First-principles data

crystal & space group & system & method & volume [Å³ per atom] & measured \\
\hline
cubic SrAlO₃ & #221 & - & HSE06 & 10.9 & - \\
rhombohedral Mn₅CoNi & #160 & (0001) in-plane biaxial strain of -2% & r2SCAN+rVV10 & 10.0 & - \\
cubic CaYPd₆ & #225 & - & r2SCAN & 17.1 & - \\
Y₀.₅Sr₀.₅Ge & #63 & substitutionally disordered alloy & r2SCAN & 25.5 & - \\
monoclinic CsTlSiS₃ & #12 & - & r2SCAN+rVV10 & 29.5 & - \\
Na2TlTiCl6 & P1 & - & r2SCAN+U+rVV10 & 25.9 & - \\
monoclinic GeSi₂O₆ & #5 & - & r2SCAN & 12.9 & - \\
orthorhombic HfRuSn & #62 & - & r2SCAN & 19.1 & - \\
orthorhombic MgSi & #63 & - & r2SCAN & 18.6 & - \\
TaNi2Ga & Fm-3m & - & SevenNet-l3i5 (machine-learned potential) & 13.4 & volume 13.05 Å³/atom (diffraction) \\
cubic Y₆ZrS₈ & #225 & - & r2SCAN & 21.9 & - \\
rhombohedral Au₂CuSn₄ & #166 & - & AM05 & 22.2 & - \\
orthorhombic PbGa₂O₄ & #40 & - & r2SCAN+rVV10 & 14.9 & volume 15.07 Å³/atom (diffraction) \\
rhombohedral CsBr₃ (cesium tribromide) & #166 & - & r2SCAN0 & 58.5 & - \\
rhombohedral Mg₂SSe & #166 & (0001) in-plane biaxial strain of -2% & MACE-MPA-0 (machine-learned potential) & 18.7 & - \\
orthorhombic ThOsSb₃ & #57 & - & revTPSS & 24.6 & - \\
In6P3As2Sb & P-4m2 & - & PET-MAD-S 1.6 (machine-learned potential) & 28.0 & - \\
triclinic Li₂ZnBr₂I₂ & #1 & - & PBEsol & 30.0 & - \\
tetragonal Ti₂Fe₂Rh₂GaAl & #115 & - & r2SCAN & 13.0 & - \\
monoclinic Mg₆MnGa₂ & #8 & - & r2SCAN & 19.6 & - \\
LiCaAsO4 & P31c & - & r2SCAN & 12.6 & - \\
rhombohedral YNi₂In & #166 & - & BLYP & 19.2 & - \\
tetragonal Cu₂PdZn₄ & #139 & - & LDA & 13.6 & - \\
trigonal Eu₃O(OH)₄ & #164 & - & r2SCAN+rVV10 & 12.9 & - \\